Simulation summary

DFT (PBE) run on MgV2B6 [R-3m] finished: formation energy per atom = -0.56 eV atom⁻¹
r2SCAN meta-GGA run on YCoSi [Pnma, no. 62] finished: formation energy per atom = -0.66 eV atom⁻¹
r2SCAN+rVV10 run on GdReO4Br2 [I-4m2, no. 119] finished: formation energy per atom = -2.14 eV atom⁻¹
DFT (PBE) run on ZrGeAs [P4/nmm] finished: formation energy per atom = -0.74 eV atom⁻¹
DFT (PBEsol) run on GaAl [P4/nmm, no. 129] finished: formation energy per atom = 0.02 eV atom⁻¹
DFT (PBEsol) run on GaAl2P3 [P3m1, no. 156] finished: formation energy per atom = -0.52 eV atom⁻¹
r2SCAN meta-GGA run on L12 Pd3Pb finished: formation energy per atom = -0.32 eV atom⁻¹ [expt.: formation enthalpy = -118 kJ/mol (by direct synthesis calorimetry)]
r2SCAN meta-GGA run on CsNd2CuSe4 [Cmcm, no. 63] finished: formation energy per atom = -1.76 eV atom⁻¹